Computed values

With PET-OMAD-S (machine-learned potential), we obtain for InSb [P4/mmm] a G_Hill of 9.80 GPa, a VRH Young's modulus of 27.59 GPa, a Poisson's ratio (Voigt–Reuss–Hill average) of 0.408, a v_L (polycrystal) of 2.904 km/s, a transverse wave speed c_T in a polycrystalline solid of 1.142 km/s and a Debye temperature derived from elastic moduli of 129.8 K. In experiments on InSb (F-43m), the shear modulus is 23 GPa (isotropic average), the Poisson's ratio is 0.298 (isotropic average of measured elastic constants), the longitudinal speed of sound is 3.8 km/s and the transverse speed of sound is 1.91 km/s (293 K). In experiments on InSb (zincblende, F-43m), the Young's modulus is 61.9 GPa (isotropic polycrystal average) and the Debye temperature is 200 K (0 K).
With HSE06, we obtain for LuNd4Li5Se2S8 [P1] (remark: 4f levels left out) a calculated energy gap of 3.25 eV.
With r2SCAN, we obtain for MoNbH4 [P4/mmm] an average volume per atom of 7.4 Å^3/atom.
With PET-OMat-S (machine-learned potential), we obtain for Si3Sb4 [I-43d] a G_Hill of 14.98 GPa, a VRH Young's modulus of 39.72 GPa, a stiffness matrix element C11 of 47.70 GPa, a stiffness matrix element C12 of 33.31 GPa and a stiffness matrix element C44 of 24.35 GPa.
With r2SCAN+rVV10, we obtain for PbBi2Si2O8 [R-3m] a frequency of the lowest-lying optic mode at the zone centre of -207 cm-1 and a maximum zone-center phonon frequency with LO-TO splitting of 1009 cm-1.
Calculations on a 2D slab of ZrHfS3Te [Cm] (N = 5 layers) with r2SCAN+D3(BJ) yield a cleaving energy of 0.33 J m-2.
Calculations on BeSrN3 [P4/mbm] with PBE yield a mass per unit volume of 3.41 g/cm3, a ΔE vs. competing phases of 32 meV/atom, a cohesive energy (E_coh) of 4.87 eV per atom and a total density of states (TDOS) at E_F of 0.33 per eV per atom.
With r2SCAN+rVV10, we obtain for LaPd3 [I4/mmm] a calculated energy gap of 0.00 eV. When LaPd3 (Pm-3m) is measured, the band gap is 0 eV (a metal, no gap).
Calculations on ZrCaO3 [R-3c] with HSE06 yield a calculated E_g^dir of 5.56 eV and a mass per unit volume of 4.55 g/cm3. When ZrCaO3 (perovskite type, Pnma) is measured, the density is 4.621 g/cm³ (X-ray cell volume).
Calculations on NaI [F-43m] with HSE06 yield a calculated energy gap of 4.86 eV. Measurements on NaI (phase not stated) find a band gap of 5.9 eV (single crystal, direct).
With r2SCAN+rVV10 with independent particles and HSE06's gap, at long wavelengths, we obtain for SnBrCl [Pnma] an IPA birefringence Δn(0) in the static limit of 0.097 and an independent-particle refractive index in the long-wavelength limit of 2.34.
Calculations on α-Ti [P6_3/mmc] ((0001) in-plane biaxial strain of +1.6%, no out-of-plane cell relaxation) with PET-MAD-S 1.6 (machine-learned potential) yield a wavenumber of the lowest-lying optical phonon at the Brillouin zone centre (negative if imaginary) of 118.3 cm-1.
Calculations on NiHgCs2Cl6 [I4/mmm] with r2SCAN yield an average volume per atom of 27.0 Å^3/atom.
Calculations on LaHBr2 [P6_3/mmc] with r2SCAN+rVV10 yield a ΔE_f of -1.83 eV per atom.
Calculations on Ga2ZnSiP4 [I-42m] with r2SCAN+rVV10 yield an average volume per atom of 19.4 Å^3/atom.
Calculations on CdZnLi2As2 [P-4m2] with PET-OMAD-S (machine-learned potential) yield a transverse wave speed c_T in a polycrystalline solid of 2.624 km/s and a Debye temperature derived from elastic moduli of 327.1 K.